DFT results

compound & space group & case & theory & mean atomic volume [Å³ per atom] & lab value \\
\hline
orthorhombic SmMg2Cu & Cmcm & - & r2SCAN & 22.0 & - \\
periclase (MgO) & - & +2% (110) biaxial strain & PET-OMat-S (machine-learned potential) & 10.0 & unstrained MgO (Fm-3m): volume 9.35 Å³/atom (300 K, diffraction) \\
KCdSb & P4/nmm & - & r2SCAN+rVV10 & 31.4 & - \\
Li$_3$AlS$_3$ & C2, No. 5 & - & r2SCAN+rVV10 & 17.8 & - \\
CuAuS & Fd-3m & - & r2SCAN & 22.6 & - \\
K$_{14}$Co$_8$O$_{23}$ & Cm, No. 8 & - & r2SCAN+U & 17.2 & - \\
HfMoN & P3m1, No. 156 & - & LDA & 13.2 & - \\
CaAl2Si2-type BaMg$_2$As$_2$ & P$\bar{3}$m1, No. 164 & - & LDA & 25.8 & - \\
TiNbRu$_4$Al$_2$ & R$\bar{3}$m, No. 166 & +0.5% (0001) biaxial strain & PBE & 14.5 & - \\
Li$_3$NbO$_4$ & P6$_3$mc, No. 186 & - & r2SCAN & 11.1 & Li3NbO4 (C2/m): volume 9.39 Å³/atom (20 K, diffraction) \\
gamma-TiCu & - & - & AM05 & 13.8 & volume 14.22 Å³/atom (diffraction) \\
B20 NiSi & P2$_1$3, No. 198 & uniaxial [111] strain of +1.2% & MACE-MPA-0 (machine-learned potential) & 11.2 & unstrained NiSi (Pnma): volume 12.15 Å³/atom (diffraction) \\
L10 PdZn & P4/mmm, No. 123 & - & r2SCAN & 13.9 & volume 14.06 Å³/atom (diffraction) \\
Cs$_2$Li$_2$PbO$_4$ & C2/m, No. 12 & - & r2SCAN & 15.9 & - \\
Cs2LiCoF6 & R-3m & - & PBEsol & 15.5 & - \\
KBe$_2$F$_5$ & P321, No. 150 & - & r2SCAN+rVV10 & 12.5 & - \\
Ca$_2$Pd$_4$Zn$_3$Al$_3$ & P6/mmm, No. 191 & - & r2SCAN+rVV10 & 17.4 & - \\
LiVSiO$_4$ & Cmcm, No. 63 & - & r2SCAN+U & 9.7 & - \\
BaB$_2$Se$_4$ & I4/m, No. 87 & - & r2SCAN & 24.1 & - \\
MgGeN$_2$ & Ima2, No. 46 & - & PBE & 13.8 & - \\
Ge$_3$F$_8$ & P$\bar{1}$, No. 2 & without spin polarization & r2SCAN & 14.0 & - \\
rocksalt NaCl & - & +1.5% (001) biaxial strain & PBEsol & 22.3 & unstrained NaCl (Fm-3m): volume 22.43 Å³/atom (diffraction) \\
Cu$_2$As & P4/nmm, No. 129 & - & r2SCAN & 14.0 & volume 14.21 Å³/atom (diffraction) \\
BaCuZnH & P4/nmm, No. 129 & - & r2SCAN & 21.7 & - \\
kotulskite (PdTe) & P63/mmc & - & r2SCAN & 21.7 & volume 21.17 Å³/atom (diffraction) \\
KTlTe$_3$ & C2/c, No. 15 & - & r2SCAN+rVV10 & 35.0 & - \\
rocksalt CaSe & Fm$\bar{3}$m, No. 225 & - & PBE & 26.5 & - \\
AlB2-type PuB$_2$ & - & - & PBE & 11.4 & volume 11.57 Å³/atom (diffraction) \\
Sr$_2$Fe$_3$O$_8$ & P$\bar{1}$, No. 2 & - & r2SCAN & 12.4 & - \\
Ni2CoCl6 & P-31m & - & PBE & 24.0 & - \\
Ti$_4$Re$_3$Cu & P4/mmm, No. 123 & - & r2SCAN & 14.9 & - \\
Li4PCl & I41/a & - & r2SCAN & 17.8 & - \\